First-principles data

BrS₂Sb₂ScSe₂ in C2/m, +1% axial strain in the [010] direction / rVV10 / frequency of the lowest Γ-point optical mode (negative values denote imaginary frequencies): 45.81 cm^-1
full-Heusler GeRu₂V / r²SCAN+D3 / formation energy: -0.4 eV/atom
Rb3NiH6 in Fm-3m / HSE06 hybrid DFT / mean atomic volume: 16 Å³/atom
O₃Pm₂ in P3̄m1, electron carriers / r²SCAN + SOC / S (600 K, doping 1e+18 cm⁻³): -616 uV/K / S (600 K, doping 1e+19 cm⁻³): -418 uV/K / S (600 K, doping 1e+20 cm⁻³): -228 uV/K / S (600 K, doping 1e+21 cm⁻³): -95 uV/K
CdSe₂Zn in P3m1, In-for-Cd substitution / HSE06 hybrid DFT / donor level (+1/0) above Ev: 1.74 eV / donor level (+1/0) below Ec: 0.02 eV
AuIn₂Ir₂La₅ in P4/mbm / r2SCAN meta-GGA / avg. Bader charge (La): 1.34 e / avg. Bader charge (Ir): -1.78 e / avg. Bader charge (Au): -1.55 e / avg. Bader charge (In): -0.78 e
Nb₄Se₈Si in R3m / r2SCAN meta-GGA / principal EFG component Vzz at the Si site: 0.96 ×10²¹ V/m² / Si quadrupolar asymmetry parameter ηQ: 0.00
Cl₆HgPb in R3̄ / AM05 (remark: doubtful) / average high-frequency dielectric constant: 6.077 / static refractive index n(0) averaged over directions: 2.465
AgAlF₆Zn in P3̄1c / r2SCAN meta-GGA / electron Fröhlich parameter αe: 3.98 / Eb (electron polaron): 178 meV / electron polaron effective mass: 1.4 m₀ / average ħω_LO: 42 meV
As₆BiK₃Se₁₂ in P3̄ / r²SCAN+rVV10 and r²SCAN / vibrational frequency with the highest IR intensity: 200 cm^-1 / integrated molar absorption coefficient of the strongest IR band: 1091 km/mol / total IR intensity: 3894 km/mol / maximum polar-mode LO frequency ωLO: 286 cm^-1
N₁₂P₆SeZn₄ in I4̄3m / r2SCAN meta-GGA / shear elastic modulus: 86.0 GPa / modulus of elasticity: 220 GPa / Poisson's ratio ν: 0.28 / mass per unit volume: 4.14 g cm⁻³ / bulk modulus: 166 GPa / AU: 0.23; vs experiment: density = 4.12 g/cm³ (cubic, calculated from X-ray cell)
FNZr in P2₁/c / r²SCAN+rVV10 / computed direct band gap: 3.01 eV
Br₃KMg in R3̄ / r²SCAN+rVV10 / mean atomic volume: 31 Å³/atom
Ac₂LaO₆Y in P2₁/c / r2SCAN meta-GGA / computed direct band gap: 4.79 eV / computed band gap including spin-orbit coupling: 4.64 eV
BaBiMg₂Sb in P3m1, calculated at 300 K / r²SCAN+rVV10 / lattice thermal conductivity: 5.2 W m⁻¹ K⁻¹ / κ_lat without phonon-isotope scattering: 5.3 W m⁻¹ K⁻¹ / κL at 100 nm grain size: 3.3 W m⁻¹ K⁻¹ / lattice thermal diffusivity (D_lat): 4.3 mm²/s / heat capacity at constant volume (Cv): 1.21 MJ/(m³ K) / anharmonic phonon line width in % of frequency (heat-capacity-weighted average): 0.79
HfPt₆Sc₅ in Immm / r2SCAN meta-GGA / imaginary part of the interband dielectric function at 3 eV: 2.8 / imaginary part of the interband dielectric function at 5 eV: 19
(112̄2) LiNi₅Si₃ surface in P6₃/mcm, spin-paired calculation / r2SCAN meta-GGA / specific surface energy: 1.4 J/m^2
amorphous titanium aluminum oxide (Al/(Ti+Al) = 0.12) / r²SCAN+rVV10 (remark: a learned potential made the glass) / dens.: 3.82 g cm⁻³
C₉H₁₂INO₃ in P2₁ / r²SCAN+rVV10 / formation energy: -0.3 eV/atom
Cs₃KTe₄ in Immm / r²SCAN + SOC / VB spin splitting: 0.00 meV / k-linear spin-splitting coefficient of the valence band: 0.00 eV Å / spin-orbit-induced spin splitting in the conduction band: 0.00 meV / CB spin-splitting coefficient α: 0.00 eV Å
MgTe in P4₂/mnm, pressure: 1 GPa / evGW@r²SCAN / computed electronic band gap: 4.5 eV; vs experiment: MgTe (phase not stated) at ambient pressure: band gap = 3.49 eV
alpha-Mg₂O₇V₂ in P2₁/c, electron carriers / HSE06 + SOC (remark: The electrons are so heavy that they may hop rather than move in bands, which the calculation assumes) / S (300 K, doping 1e+18 cm⁻³): -808 uV/K / S (300 K, doping 1e+19 cm⁻³): -610 uV/K / S (300 K, doping 1e+20 cm⁻³): -411 uV/K / S (300 K, doping 1e+21 cm⁻³): -215 uV/K
low-cristobalite AlPO4 in C2221 / r2SCAN meta-GGA / high-frequency dielectric constant: 2.14 / ionic dielectric constant: 1.66 / refraction index: 1.46 / birefringence Δn: 0.003 / below-gap reflectance: 0.036 / electronic polarizability volume: 5.82 Å³ per formula unit; vs experiment: AlPO4 (P3221): electronic permittivity = 2.32 (in the basal plane, optical value quoted from Weber's handbook); AlPO4 (berlinite, P3121): refractive index = 1.524 (at 589 nm)
CrF3·2H2O in P21/c / HSE06 hybrid DFT / computed electronic band gap: 5.5 eV
N₅Sr₂W₂ in Ima2 / HSE06 hybrid DFT / mean atomic volume: 15 Å³/atom
(1 1 1) O₄SnZr surface in P2/c / r2SCAN meta-GGA / surface ionization potential: 7.2 eV
GdVₓTi₁₋ₓO₃ (x = 0.875) in Pnma, statistically disordered mixed crystal / r²SCAN+U / formation energy: -3.3 eV/atom
La3Ga4Al7 in C2/m / r2SCAN meta-GGA / formation energy: -0.5 eV/atom
SrCaCo(PO4)2 in P-1, (010) surface, ending in O over O (out of PO), half a plane of O, P (out of PO) and Co / r²SCAN+U / specific surface energy: 0.9 J/m^2
Ta3V(PO4)6 in P1 / HSE06 hybrid DFT / computed electronic band gap: 3.4 eV
AsLaS in Pnma, holes in the valence band / HSE06 + SOC / (PF/τ)_max (300 K): 8.9 ×10¹⁰ W/(m K² s) / (PF/τ)_max (600 K): 16 ×10¹⁰ W/(m K² s) / (PF/τ)_max (900 K): 27 ×10¹⁰ W/(m K² s)
Bi₃CrO₇ in C222₁ / r²SCAN+U / bulk modulus B: 137 GPa